At the r2SCAN meta-GGA level, Fr3Ca2H7 (I4/mmm) shows a pressure derivative of the band gap of -46.9 meV/GPa, a calculated band gap volume deformation potential of 0.87 eV, a calculated volume deformation potential of the minimum direct band gap of 0.87 eV and a bulk modulus of 18.5 GPa. According to r2SCAN+U, Ca3MnO4 (C2/m) has a pressure derivative of the band gap of -29.9 meV/GPa, a calculated band gap volume deformation potential of 3.74 eV, a calculated volume deformation potential of the minimum direct band gap of 3.77 eV, a volume scaling exponent of the magnetic moment of 0.07 and a bulk modulus of 125 GPa. According to r2SCAN+rVV10, C6H4Cl2N2NiO (P2/c) has a pressure derivative of the band gap of -55.1 meV/GPa, a calculated band gap volume deformation potential of 1.38 eV, a calculated volume deformation potential of the minimum direct band gap of 0.75 eV, a volume scaling exponent of the magnetic moment of 0.02 and a bulk modulus of 25.0 GPa. According to r2SCAN meta-GGA, Gd2MoO6 (I-42m) has a pressure derivative of the band gap of -13.2 meV/GPa, a calculated band gap volume deformation potential of 1.66 eV, a calculated volume deformation potential of the minimum direct band gap of 1.98 eV, a volume scaling exponent of the magnetic moment of 0.02 and a bulk modulus of 126 GPa. Measurements on InSe (C2/m) find a bulk modulus of 44 GPa (equation-of-state fit). According to r2SCAN+rVV10, indium monoselenide (InSe) (C2/m) has a pressure derivative of the band gap of 24.6 meV/GPa, a calculated band gap volume deformation potential of -0.54 eV, a calculated volume deformation potential of the minimum direct band gap of 0.30 eV and a bulk modulus of 21.8 GPa. According to r2SCAN+U, Sr7Mn4O13 (P2_1/c) has a pressure derivative of the band gap of 9.9 meV/GPa, a calculated band gap volume deformation potential of -0.88 eV, a calculated volume deformation potential of the minimum direct band gap of -0.85 eV, a volume scaling exponent of the magnetic moment of 0.22 and a bulk modulus of 89.3 GPa. At the r2SCAN+U level, Sr2TaWO6 (Fm-3m) shows a pressure derivative of the band gap of -32.0 meV/GPa, a calculated band gap volume deformation potential of 5.74 eV, a calculated volume deformation potential of the minimum direct band gap of 4.48 eV, a volume scaling exponent of the magnetic moment of 0.43 and a bulk modulus of 179 GPa. At the r2SCAN+U level, quadruple perovskite BiCu3Cr4O12 (Im-3) shows a pressure derivative of the band gap of -5.0 meV/GPa, a calculated band gap volume deformation potential of 1.13 eV, a calculated volume deformation potential of the minimum direct band gap of 1.13 eV, a volume scaling exponent of the magnetic moment of 0.44 and a bulk modulus of 225 GPa.